Formula; Symmetry; experiment; Theory; Result
BaPd3Ga; Cm; -; r2SCAN; "energy above hull (E_hull) 95 meV per atom; energy of cohesion 4.04 eV per atom; D(EF) 0.37 per eV per atom; unenhanced Sommerfeld coefficient γ 4.40 mJ/(mol K²); mass density 8.50 g cm⁻³"
Ti3SnC (titanium tin carbide); #63; -; r2SCAN; "energy above hull (E_hull) 0.0 meV per atom; energy of cohesion 5.69 eV per atom; D(EF) 0.54 per eV per atom; unenhanced Sommerfeld coefficient γ 6.35 mJ/(mol K²); mass density 5.91 g cm⁻³; SOC-corrected formation energy -0.709 eV per atom"
Sc5Te (scandium telluride); #8; -; r2SCAN; "energy above hull (E_hull) 123 meV per atom; energy of cohesion 4.08 eV per atom; D(EF) 0.71 per eV per atom; unenhanced Sommerfeld coefficient γ 10.02 mJ/(mol K²); mass density 4.05 g cm⁻³; SOC-corrected formation energy -0.339 eV per atom"
Pd15P2 (palladium phosphide); #148; -; r2SCAN; "energy above hull (E_hull) 3 meV per atom; energy of cohesion 4.29 eV per atom; D(EF) 0.35 per eV per atom; unenhanced Sommerfeld coefficient γ 13.8 mJ/(mol K²); mass density 10.83 g cm⁻³"
Sc4SeBr6; #55; -; r2SCAN+rVV10; "energy above hull (E_hull) 14 meV per atom; energy of cohesion 4.38 eV per atom; D(EF) 0.39 per eV per atom; unenhanced Sommerfeld coefficient γ 10.1 mJ/(mol K²); mass density 3.95 g cm⁻³"
Ba-Ag-Sn compound Ba2Ag15Sn2; #166; -; r2SCAN; "energy above hull (E_hull) 79 meV per atom; energy of cohesion 2.93 eV per atom; D(EF) 0.38 per eV per atom; unenhanced Sommerfeld coefficient γ 16.9 mJ/(mol K²); mass density 8.74 g cm⁻³; SOC-corrected formation energy -0.105 eV per atom"
La3W2N6 (lanthanum tungsten nitride); #139; -; r2SCAN; "energy above hull (E_hull) 40 meV per atom; energy of cohesion 6.44 eV per atom; D(EF) 0.36 per eV per atom; unenhanced Sommerfeld coefficient γ 9.2 mJ/(mol K²); mass density 8.99 g cm⁻³; SOC-corrected formation energy -1.299 eV per atom"
Bi4As3Te; #6; -; r2SCAN+rVV10; "energy above hull (E_hull) 66 meV per atom; energy of cohesion 2.76 eV per atom; D(EF) 0.39 per eV per atom; unenhanced Sommerfeld coefficient γ 7.28 mJ/(mol K²); mass density 8.45 g cm⁻³; SOC-corrected formation energy 0.010 eV per atom"
Zr-Zn compound ZrZn4; #74; -; r2SCAN; "energy above hull (E_hull) 36 meV per atom; energy of cohesion 2.56 eV per atom; D(EF) 0.40 per eV per atom; unenhanced Sommerfeld coefficient γ 4.70 mJ/(mol K²); mass density 7.37 g cm⁻³"
La2NiCu3As4 (lanthanum nickel copper arsenide); #115; -; r2SCAN; "energy above hull (E_hull) 63 meV per atom; energy of cohesion 4.34 eV per atom; D(EF) 0.28 per eV per atom; unenhanced Sommerfeld coefficient γ 6.6 mJ/(mol K²); mass density 7.62 g cm⁻³"
antiperovskite InDy3N; -; -; r2SCAN; "energy above hull (E_hull) 0.0 meV per atom; D(EF) 0.36 per eV per atom; unenhanced Sommerfeld coefficient γ 4.25 mJ/(mol K²); mass density 9.30 g cm⁻³"
La-Co-Sn compound La4Co2Sn; #9; -; r2SCAN; "energy above hull (E_hull) 147 meV per atom; energy of cohesion 4.28 eV per atom; D(EF) 0.54 per eV per atom; unenhanced Sommerfeld coefficient γ 8.89 mJ/(mol K²); mass density 6.92 g cm⁻³; SOC-corrected formation energy -0.223 eV per atom"
Ba-Ir-Ga compound Ba4IrGa; #15; -; r2SCAN; "energy above hull (E_hull) 91 meV per atom; energy of cohesion 3.26 eV per atom; D(EF) 0.38 per eV per atom; unenhanced Sommerfeld coefficient γ 5.34 mJ/(mol K²); mass density 5.65 g cm⁻³; SOC-corrected formation energy -0.225 eV per atom"
RhUPO; #129; -; r2SCAN; "energy above hull (E_hull) 1 meV per atom; energy of cohesion 6.32 eV per atom; D(EF) 0.49 per eV per atom; unenhanced Sommerfeld coefficient γ 4.64 mJ/(mol K²); mass density 10.45 g cm⁻³; SOC-corrected formation energy -2.033 eV per atom"
Y-Ag-Ga compound YAgGa; #44; -; r2SCAN; "energy above hull (E_hull) 0.0 meV per atom; energy of cohesion 3.85 eV per atom; D(EF) 0.37 per eV per atom; unenhanced Sommerfeld coefficient γ 2.61 mJ/(mol K²); mass density 7.06 g cm⁻³"
Pd8Te; I4/mmm; -; r2SCAN; "energy above hull (E_hull) 12 meV per atom; energy of cohesion 4.02 eV per atom; D(EF) 0.99 per eV per atom; unenhanced Sommerfeld coefficient γ 21.06 mJ/(mol K²); mass density 11.6 g cm⁻³; SOC-corrected formation energy -0.122 eV per atom"
millerite (nickel sulphide) (NiS); -; "cohesive energy = 4.12 eV per atom (millerite), density = 5.5 g/cm³ (millerite, given as specific gravity); NiS (NiAs type, P63/mmc): Sommerfeld coefficient = 6 mJ/(mol K²) (approximate, metallic high-temperature or high-pressure phase)"; r2SCAN; "energy above hull (E_hull) 32 meV per atom; energy of cohesion 4.26 eV per atom; D(EF) 0.38 per eV per atom; unenhanced Sommerfeld coefficient γ 1.78 mJ/(mol K²); mass density 5.43 g cm⁻³"
Y-Mg-Ag compound Y4Mg3Ag10; #64; -; r2SCAN; "energy above hull (E_hull) 0.0 meV per atom; energy of cohesion 3.26 eV per atom; D(EF) 0.53 per eV per atom; unenhanced Sommerfeld coefficient γ 21.2 mJ/(mol K²); mass density 7.14 g cm⁻³"
Ni7AlSn2As2; I4/mmm; -; r2SCAN; "energy above hull (E_hull) 76 meV per atom; energy of cohesion 4.29 eV per atom; D(EF) 0.39 per eV per atom; unenhanced Sommerfeld coefficient γ 10.9 mJ/(mol K²); mass density 7.58 g cm⁻³; SOC-corrected formation energy -0.257 eV per atom"
TiPt9In2; P4/mmm; -; r2SCAN; "energy above hull (E_hull) 0.0 meV per atom; energy of cohesion 5.68 eV per atom; D(EF) 0.58 per eV per atom; unenhanced Sommerfeld coefficient γ 16.6 mJ/(mol K²); mass density 17.82 g cm⁻³; SOC-corrected formation energy -0.600 eV per atom"
quadruple perovskite calcium copper ruthenate (CaCu3Ru4O12); -; Sommerfeld coefficient = 92 mJ/(mol K²) (above 2 K, from the low-temperature heat capacity, on a polycrystal); r2SCAN; "energy above hull (E_hull) 5 meV per atom; energy of cohesion 4.93 eV per atom; D(EF) 0.31 per eV per atom; unenhanced Sommerfeld coefficient γ 14.4 mJ/(mol K²); mass density 6.75 g cm⁻³"
Cu3SnSeS3; Cm; -; r2SCAN; "energy above hull (E_hull) 3 meV per atom; energy of cohesion 3.70 eV per atom; D(EF) 0.50 per eV per atom; unenhanced Sommerfeld coefficient γ 9.36 mJ/(mol K²); mass density 5.04 g cm⁻³; SOC-corrected formation energy -0.408 eV per atom"
ScIn2F6 (scandium indium fluoride); #2; -; r2SCAN; "energy above hull (E_hull) 57 meV per atom; energy of cohesion 4.65 eV per atom; D(EF) 0.06 per eV per atom; unenhanced Sommerfeld coefficient γ 1.17 mJ/(mol K²); mass density 4.61 g cm⁻³"
BaMgRu2Ge2 (barium magnesium ruthenium germanide); #99; -; r2SCAN; "energy above hull (E_hull) 69 meV per atom; energy of cohesion 4.43 eV per atom; D(EF) 0.51 per eV per atom; unenhanced Sommerfeld coefficient γ 7.20 mJ/(mol K²); mass density 6.40 g cm⁻³"